Computed values

1. Co3RhO8 (R-3m): rVV10 (remark: doubtful) C44 3.60 GPa, maximum zone-centre vibrational frequency of the computational cell 575.3 cm-1, alloy formation enthalpy from the R-3m parent compounds CoO2 and RhO2 17.59 meV per atom, isotropic Poisson ratio (VRH) 0.330
2. trigonal CaTiTeO6 (P-31c), at 300 K: r²SCAN 3rd-order/2nd-order force ratio in percent for thermal displacements with classical statistics 14, Γ_4ph as a percentage of Γ_total for heat-carrying phonons 4, percentage of lattice thermal conductivity from wave-like tunnelling 5
3. cubic Ca2AgSn (Fm-3m): r²SCAN average QTAIM charge of Ca 1.35 e, average QTAIM charge of Ag -0.95 e, average QTAIM charge of Sn -1.75 e
4. Sc4PSe3 (Pm-3m): HSE03 softest optical mode frequency at q = 0 (negative if unstable) 78.83 cm-1
5. tetragonal Cu4Au4Zn (I4/mmm): r²SCAN real relative permittivity (n² − k²) at 633 nm -12, absorptive part ε2 of the complex permittivity for 633 nm light 5.6
6. rhombohedral MgZnO2 (R-3m), at 600 K: r²SCAN 50% thermal conductivity accumulation frequency 124 cm-1, 90% thermal conductivity accumulation frequency 386 cm-1
7. tetragonal CdGeAs2 (110)/hexagonal MoS2 (0001) heterointerface: r2SCAN+rVV10 with HSE06 band edges valence-band edge of CdGeAs2 above that of MoS2 0.48 eV, conduction-band edge of CdGeAs2 above that of MoS2 -0.51 eV
8. orthorhombic NbIrSi (Pnma): HSE N(E) within ~0.4 eV of EF 0.207 states/eV per atom
9. tetragonal Fe7Ni (I4/mmm), Au at the Fe position (site 2 of 3), 1 in 28: PBEsol+DMFT maximum long-time d-shell magnetic moment in the paramagnetic phase 1.979 μ_B, largest equal-time local magnetic moment of any d shell 2.451 μ_B
10. orthorhombic Y2IrPdIn4 (Amm2): r²SCAN color coordinate L* 76, a* coordinate in CIELAB color space 3, b* coordinate in CIELAB colour space 3, chroma C* 4
11. rhombohedral Sc2CF2 (R-3m): r2SCANh calculated band-gap energy 1.8 eV
12. orthorhombic Sr2AgMg (Amm2): HSE (remark: without LO-TO splitting) highest-frequency Γ mode without LO–TO splitting 191 cm-1
13. monoclinic VSnS2Se2 (Pm), +4.5% biaxial strain in the (100) plane: rev-vdW-DF2 maximum distance from Se to its first-shell neighbors 2.752 Å, εzz (z normal to the (100) plane) -5.149 %
14. tetragonal CaZn4 (I4/mmm), on the lattice of CaAl4: r²SCAN electrical resistivity at 300 K 20 uOhm cm
15. non-crystalline Zn26.5W7.9Ge5.1O60.5: r2SCAN+rVV10 (remark: a learned potential made the glass) average Born effective charge of Ge 3.40 e, average Born effective charge of O -1.95 e, average Born effective charge of W 5.27 e, average Born effective charge of Zn 2.23 e
16. monoclinic LuBiO3 (C2/c): r²SCAN hole effective mass at 14° from the a* axis 3.0 m_0, m* of holes at 14° from the c-axis 6.5 m_0, hole effective mass along b 9.6 m_0
17. orthorhombic yttrium(III) telluride (Fddd): perturbation theory (r2SCAN) high-frequency dielectric constant ε∞ used in the AMSET calculation 8.2
18. Hf4ZrTiN4O6 (Cm), at 2 GPa: LDA calculated lowest direct band-gap energy E_dir 2.384 eV
19. 6H-TlZnF3: a hybrid's calculation of manganese's light (HSE06 ΔSCF on r2SCAN+U's structure, scaled to measurement) luminescence energy of divalent manganese 2.234 eV
20. orthorhombic BiZnInS4 (Imma), p-type carriers: r2SCAN with spin–orbit coupling (remark: The undoped crystal's own electrons and holes change the coefficient by 10 μV/K or more up to 10¹⁹ per cm³ at 900 K, and the second set's often at heavier doping and lower temperature too. Those values hang on the gap, and on giving electrons and holes the same relaxation time. r2SCAN usually makes a gap too narrow. HSE06 gives these bands a gap of 1.20 eV) thermoelectric power at 900 K and a carrier density of 1e+18 cm⁻³ 39 μV K⁻¹, thermoelectric power at 900 K and a carrier density of 1e+19 cm⁻³ 540 μV K⁻¹, thermoelectric power at 900 K and a carrier density of 1e+20 cm⁻³ 369 μV K⁻¹, thermoelectric power at 900 K and a carrier density of 1e+21 cm⁻³ 173 μV K⁻¹
21. Ba2CaTe3 (P-3m1), (10-10) surface, ending in BaTe over CaTe, from the bulk band edges: HSE valence band maximum below the vacuum level 5.2 eV
22. BeAuVO4 (I-4): r²SCAN calculated lowest direct band-gap energy E_dir 1.325 eV
23. amorphous Nb61Si39 oxide: r2SCAN+rVV10 (remark: a learned potential made the glass; the cells have voids) density ρ 3.35 g/cm3
24. orthorhombic Li2Ti3O6 (Fddd): r²SCAN lowest principal plasma energy 1.32 eV, middle principal plasma frequency normalised by the highest 0.96, fraction of incident solar radiation absorbed by a flat surface 61 %, light transmittance τv of a layer of thickness 10 nm under daylight illumination 95 %, negative of the ratio of the real to the imaginary part of the permittivity at 633 nm 0.00, reflectivity R(λ = 633 nm) 1 %